DFT results

1. Ruddlesden-Popper Sr2TiO4, -1.5% strain applied along the [001] axis: rigid-ion Morse (force field) atomic volume 13.8 Å³ per atom; vs experimental value: unstrained Sr2TiO4 (I4/mmm): volume 13.58 Å³/atom (diffraction)
2. WC-type NbN, +1% equibiaxial strain in (11-20): DFT (PBEsol) (11-20) out-of-plane strain -0.576 %
3. barium germanide BaGe (space group No. 63), constrained to the BaSi lattice: DFT (r2SCAN) (remark: doubtful) Fermi velocity averaged over the Fermi surface 3.052 10⁵ m/s
4. GeMo2Si3N8 (space group P3m1), gap: HSE06, wavelength: 589, thickness: 500: r2SCAN with independent particles and HSE06's gap IPA optical dielectric constant 7.40
5. Sr2H3I (space group P-3m1): hybrid DFT (HSE06) calculated E_g (direct) 3.60 eV
6. thallium praseodymium telluride Tl3PrTe4 (space group No. 166): DFT (r2SCAN) atomic volume 35.3 Å³ per atom
7. Tl3V5O14 (space group P31m): DFT (r2SCAN) calculated density 5.36 g/cm³, decomposition energy ΔE_d (compound minus competing phases) -12 meV/atom, cohesive energy (E_coh) 5.40 eV/atom
8. LiMoO2(PO4) (space group No. 1): DFT (r2SCAN) atomic volume 11.1 Å³ per atom; vs experimental value: LiMoO2(PO4) (P21/c): volume 12.47 Å³/atom (293 K, diffraction)
9. intermetallic AuLi (space group No. 194): DFT (PBEsol) ρλ product along [001] 7.811 10⁻¹⁶ Ω m²
10. SrFeOSe (space group No. 186): hybrid DFT (HSE06) calculated E_g 2.38 eV
11. lithium gold telluride LiAuTe (space group No. 129): DFT (r2SCAN) calculated E_g 0.58 eV
12. CsGeIBr2 (space group No. 38): r2SCAN+rVV10 calculated density 4.38 g/cm³, decomposition energy ΔE_d (compound minus competing phases) 5 meV/atom, cohesive energy (E_coh) 2.98 eV/atom
13. HfPtSi2 (space group Pmn21), (010) surface, 11.5 Å film: DFT (PBE) electronic density of states near the Fermi level (within about 0.2 eV) 0.573 states/eV per atom
14. alpha-Ti (space group No. 194), -2.4% biaxial strain parallel to (0001), zero out-of-plane strain: DFT (r2SCAN) resistivity ρ at 300 K 40.7 uOhm cm; vs experimental value: unstrained Ti (α hcp, P63/mmc): resistivity 42 μΩ cm
15. kotulskite (PdTe): PET-OMAD-S (machine-learned potential) compression modulus 109 GPa
16. lead copper oxide PbCu2O2 (space group No. 15): hybrid DFT (HSE06) calculated E_g 1.59 eV; vs experimental value: band gap 1.7 eV (powder, optical measurement)
17. CuSiP2 (space group No. 122): PBEsol, quasi-harmonic to first order PBEsol coefficient of linear thermal expansion (CLTE) at room temperature, averaged over the three axes 3.1 ppm/°C, PBEsol mean coefficient of linear thermal expansion (CLTE) between 300 and 1000 K 4.2 ppm/°C, GGA-PBEsol mean Grüneisen coefficient at room temperature 0.45, thermal pressure coefficient αK_T at room temperature (PBEsol) 0.93 MPa/K
18. strontium scandium fluoride SrSc2F8 (space group No. 12): hybrid DFT (HSE06) net spin moment 0.00 μB per atom
19. Mg3FeAl9Si5 (space group P-62m): DFT (PBE) atomic volume 16.7 Å³ per atom; vs experimental value: volume 16.80 Å³/atom (diffraction)
20. intermetallic W3Pt (space group No. 223): DFT (r2SCAN) heat of formation 0.03 eV/atom
21. Al3PS3 (space group Pmn21): r2SCAN+rVV10 net spin moment 0.00 μB per atom
22. rock-salt PbTe: DFT (r2SCAN) atomic volume 34.9 Å³ per atom; vs experimental value: volume 33.61 Å³/atom (298 K, diffraction)
23. β-La, +2% equibiaxial strain in (001): DFT (PBE) (remark: doubtful) strain energy 3.128 meV/atom
24. NbTiCN (space group P3m1): DFT (PBEsol) heat of formation -0.84 eV/atom
25. ZrSeI2 (space group No. 12): DFT (PBE) atomic volume 52.0 Å³ per atom
26. lithium radium bromide LiRaBr3 (space group No. 221): hybrid DFT (HSE06) calculated E_g (direct) 4.81 eV
27. Ni3Pd3Ge2As (space group No. 189): DFT (r2SCAN) calculated density 9.82 g/cm³, cohesive energy (E_coh) 4.48 eV/atom, electronic density of states at the Fermi level N(E_F) 0.22 per eV per atom
28. intermetallic Ca2IrAl (space group No. 160): PBEsol with the coupling to phonons Sommerfeld coefficient 9.25 mJ/(mol K²)
29. zirconium tantalum boride ZrTaB2 (space group No. 123): DFT (PBEsol) (ρλ)_avg over directions 9.790 10⁻¹⁶ Ω m², in-plane ρ_0 × λ (⊥ c) 9.864 10⁻¹⁶ Ω m², ρλ product along [001] 9.646 10⁻¹⁶ Ω m², ν_VRH 0.245, v_L (polycrystal) 6.442 km s⁻¹, polycrystalline transverse sound velocity 3.743 km s⁻¹
30. Zn4Te3S (space group P-43m): PET-OMAD-S (machine-learned potential) Hill-averaged shear modulus G_H 24.67 GPa, Young's modulus (Voigt–Reuss–Hill average) 64.15 GPa, maximum phonon frequency at Γ (simulation cell) 258.2 cm⁻¹, enthalpy of mixing ΔH_mix from the F-43m end members ZnTe and ZnS 40.52 meV/atom, ν_VRH 0.300, v_L (polycrystal) 3.972 km s⁻¹
31. LiNdTi2O6 (space group Pbcm): hybrid DFT (HSE06) (remark: 4f levels left out) calculated E_g 4.24 eV
32. copper silver bromide Cu3AgBr4 (space group No. 221): PET-OMAD-S (machine-learned potential) (remark: doubtful: the cell and its end members may not have kept one structure) enthalpy of mixing ΔH_mix from the Fm-3m end members AgBr and CuBr 37.97 meV/atom